Simulation summary

## Tl2BiP2S7 in No. 15
PBE+D3 results
remark: D3 may have made this false
computed least direct gap: 2.02 eV

## ZnBeSi2N4 in No. 82
r²SCAN results
vibrational free energy (50 K): 104 meV/atom
vibrational free energy (100 K): 103 meV/atom
vibrational free energy (200 K): 100 meV/atom
vibrational free energy (298 K): 92 meV/atom
vibrational free energy (600 K): 40 meV/atom
vibrational free energy (1000 K): -80 meV/atom

## Zn3WN4 in No. 121
r²SCAN results
computed band gap: 2.48 eV
measured: Zn3WN4 (Pmn21): band gap 4.0 eV (powder, diffuse reflectance)

## MoSi2-type Zr2Pd in No. 139
r²SCAN results
volume: 20.0 Å³ per atom
measured: volume 19.87 Å³/atom (diffraction)

## GeTe2 in P-3m1
GGA-PBEsol results
lowest optical phonon at the zone centre (negative if imaginary): 110.1 cm⁻¹

## CrPTe in No. 198
r²SCAN results
bulk modulus: 84 GPa

## P-3m1 SrZn2As2(0001) on Fd-3m Ge(111)
r2SCAN+rVV10 results
work of separation: 1.49 J/m²
shortest distance across: 2.46 Å

## Tl2CdMnF6 in No. 225
r2SCAN+U results
mean spins with what they induce (Mn): 5 μB

## CsH in Cmcm
r2SCAN+rVV10 results
quadrupole coupling size (H): 0.0010 MHz
highest NQR line (H): 0.0009 MHz

## Sr2EuAmO6 in No. 14
r²SCAN results
other spins edge below the valence band top: 1.12 eV
other spins edge above the conduction band bottom: 2.53 eV

## (010) TiO(SO4)·H2O surface in No. 19, outermost layer O, subsurface Ti, O, O, O, OSH2, O, O, OSH2, O, O, O, Ti, O, O, Ti, O, O, O and OSH2
r²SCAN results
empty surface states below conduction bottom: 0.16 eV
tensile surface stress averaged over directions: 0.3 N/m

## Cu3VTe2Se2 in No. 35
r²SCAN results
remark: signs depend on the cell's orientation
electrons' part of the Pockels coefficient (r51): -1.21 pm/V
electrons' part of the Pockels coefficient (r33): 0.92 pm/V
electrons' part of the Pockels coefficient (r13): -1.10 pm/V
electrons' part of the Pockels coefficient (r42): 0.19 pm/V
electrons' part of the Pockels coefficient (r23): 0.19 pm/V